{"compound": "K3Lu2Cu3S6 (potassium lutetium copper sulfide)", "space_group": "C2/m", "method": "r²SCAN", "atomic volume [Å³/atom]": 22.2}
{"compound": "epsilon-TiH2", "system": "under +2.25% shear between [001] and [110]", "method": "r²SCAN", "min. optical phonon freq. at Γ (imag. as negative) [cm^-1]": 1076, "dimensionless electron–phonon coupling λel-ph": 0.231, "mean free path le of conduction electrons at 300 K [nm]": 8.448}
{"compound": "YAl2AsSe6", "space_group": "P1", "method": "r2SCAN+rVV10", "remark": "without LO-TO splitting", "highest phonon wavenumber at q = 0 (without LO–TO splitting) [cm^-1]": 407}
{"compound": "Rb4K2Fe2O5", "space_group": "C2/m", "method": "r²SCAN", "magnetic moment per atom [μ_B/atom]": 0.00}
{"compound": "Rb2OTe", "space_group": "P31m", "method": "an optimally tuned hybrid (PBE-based, with a spin-orbit correction)", "theoretical smallest vertical gap minus fundamental gap at the optimally tuned hybrid level [eV]": 0.01}
{"compound": "Cu3P (copper phosphide)", "space_group": "P63/mmc", "method": "r2SCAN+rVV10", "atomic volume [Å³/atom]": 12.4, "observed": "Cu3P (P63cm): volume 12.61 Å³/atom (diffraction)"}
{"compound": "Ti4Cd9Ga3 intermetallic", "space_group": "P4/mmm", "method": "r2SCAN+rVV10", "atomic volume [Å³/atom]": 18.4}
{"compound": "ZrNI", "space_group": "I-4m2", "method": "r2SCAN+rVV10", "ρ_calc [g/cc]": 5.31, "decomposition energy ΔEd (compound minus competing phases) [meV/atom]": 64, "cohesive energy [eV per atom]": 5.68, "observed": "ZrNI (FeOCl type, Pmmn): density 5.31 g/cm³ (X-ray density, X-ray powder diffraction)"}
{"compound": "SrHgO2 (strontium mercury oxide)", "space_group": "R-3m", "method": "HSE", "theoretical min. direct gap [eV]": 4.23}
{"compound": "A15 V3Ir", "space_group": "Pm-3n", "method": "r²SCAN", "atomic volume [Å³/atom]": 13.5, "observed": "volume 13.70 Å³/atom (diffraction)"}
{"compound": "GaS", "system": "sheet, +1.6% uniaxial strain along a shortest lattice vector", "method": "PW91", "theoretical smallest valence-to-conduction band gap at the same k-point [eV]": 2.136}
{"compound": "CsKZrF6 (cesium potassium zirconium fluoride)", "space_group": "P3m1", "method": "r²SCAN", "centre of gravity of the occupied Cs p-orbital PDOS [eV]": -3.53}